formula  symmetry  case  observed  method  remark  result
Ca2PdGa3  P63/mmc  -  -  r2SCAN  -  field gradient Vzz (Ca) 1.12 ×10²¹ V/m²; field gradient's asymmetry (Ca) 0.00; quadrupole coupling size (Ca) 1.11 MHz; highest NQR line (Ca) 0.237 MHz; field gradient Vzz (Pd) -1.29 ×10²¹ V/m²; field gradient's asymmetry (Pd) 0.00
Nb-Cr-Pt compound NbCrPt6  #123  -  -  r2SCAN  -  formation energy -0.54 eV per atom
RuPd3Ge2Si2  #99  -  -  PBEsol  -  net magnetic moment 0.06 μB per atom
ordered Mg0.2Zn0.8S  #156  -  -  r2SCAN  -  nearest neighbours (Zn–S) 2.33 Å; nearest neighbours (Mg–S) 2.39 Å
Ba-Pt-In compound Ba3Pt4In7  #12  -  -  r2SCAN  -  resistivity times mean free path along worst axis 42.7 ×10⁻¹⁶ Ω m²
BeGeN2  Pna21  Cr on Ge's site  -  r²SCAN with HSE06 band edges  -  zero phonon line (hole capture at charge -1) 3.43 eV; relaxation energy (hole capture at charge -1) 0.73 eV; mean phonon energy (hole capture at charge -1) 84 meV; lower bound on the Huang Rhys factor (hole capture at charge -1) 8.7; classical barrier to nonradiative capture (hole capture at charge -1) 2.48 eV; emission peak if radiative (hole capture at charge -1) 2.70 eV
Ce-Ni-Al compound CeNiAl  #189  -  -  r2SCAN  -  electrons per atom (filled shells, Al 3p) 2.1; band centre from the Fermi level (filled shells, Al 3p) -2.48 eV
ZrSnO4  C2/c  electrons  -  r²SCAN + spin-orbit coupling  -  Seebeck coefficient at 900 K (doping 1e+18 per cm³) -714 μV/K; Seebeck coefficient at 900 K (doping 1e+19 per cm³) -516 μV/K; Seebeck coefficient at 900 K (doping 1e+20 per cm³) -323 μV/K; Seebeck coefficient at 900 K (doping 1e+21 per cm³) -151 μV/K
NaCaRh4Ge4 (sodium calcium rhodium germanide)  #123  -  -  r2SCAN  -  volume 17.8 Å³ per atom
La3SbN2  #59  -  -  r2SCAN  -  shear modulus 30.9 GPa; Young's modulus 80.8 GPa; Poisson ratio 0.31; density 6.37 g/cm³; hydrostatic bulk modulus 67.5 GPa; universal anisotropy index 0.91
Li3NbO4 (trilithium niobate)  #31  -  -  r2SCAN  -  largest shear thickness coupling k2 31.8 %; largest clamped film e31f 1.33 C/m²; largest harvesting figure 19.0 GPa
AlB2 (aluminium diboride)  #191  -  -  isotropic Eliashberg theory in r²SCAN  -  superconducting temperature by isotropic Eliashberg theory 2.7 K
Y2NOCl  #156  -  -  PBEsol  -  volume 17.2 Å³ per atom
Zn4InGaO7 (zinc indium gallium oxide)  #194  uniaxial strain ∥ [1-100]: +1%  -  HSE06  -  calculated smallest direct gap 2.770 eV
hcp zinc metal  #194  -  shear modulus 36 GPa (hcp, commercial purity), Young's modulus 105 GPa (298 K), Poisson's ratio 0.25 (polycrystal, 295 K), C11 163.68 GPa (single crystal, 295 K), C12 34.2 GPa (hcp, single crystal, 298 K)  AM05  -  isotropic shear modulus 47.5 GPa; isotropic Young's modulus 119 GPa; isotropic Poisson's ratio 0.258; elastic constant C11 209 GPa; elastic constant C12 54.1 GPa
Ta2W2SSe7  #6  In(W) center (next to 2 S and 4 Se), substitution level 1/8  -  HSE06  -  density of states within about 0.4 eV of the Fermi level 0.260 states/eV per atom
rhombohedral molybdenum(IV) sulfide  -  electrons  -  HSE06 + spin-orbit coupling  -  highest power factor over relaxation time (300 K) 23 ×10¹⁰ W/(m K² s); highest power factor over relaxation time (600 K) 61 ×10¹⁰ W/(m K² s); highest power factor over relaxation time (900 K) 97 ×10¹⁰ W/(m K² s)
Mg2Si  Fm-3m  +1.2% uniaxial strain along [001]  -  PET-OMAD-S (machine-learned potential)  -  lowest optical phonon at the zone centre (negative if imaginary) 246.0 cm⁻¹
Sc-Cu-Ga compound ScCu9Ga2  #166  In(Ga) center, substitution level 1/8  -  PBEsol  -  density of states within about 0.4 eV of the Fermi level 0.475 states/eV per atom
CaBi2PtO6 (calcium bismuth platinum oxide)  #146  -  -  r2SCAN  elastically unstable  elastic constant (C15) -23.3 GPa
melt-quenched amorphous Sn-doped In2O3 (24 cation % Sn)  -  -  -  r²SCAN with HSE06's shift  a learned potential made the glass  refractive index at 633 nm 2.139
Ta-W compound TaW3  #71  (101) facet, half a layer of W termination above W and Ta  -  r2SCAN  -  surface energy 3.92 J/m²
BaSrInSbO6  F-43m  -  -  HSE06  -  calculated least direct gap 2.89 eV
Sr3B2N4  #71  -  -  r2SCAN  -  electron mass (along b) 0.41 m_e; electron mass (along a) 0.47 m_e; electron mass (along c) 0.78 m_e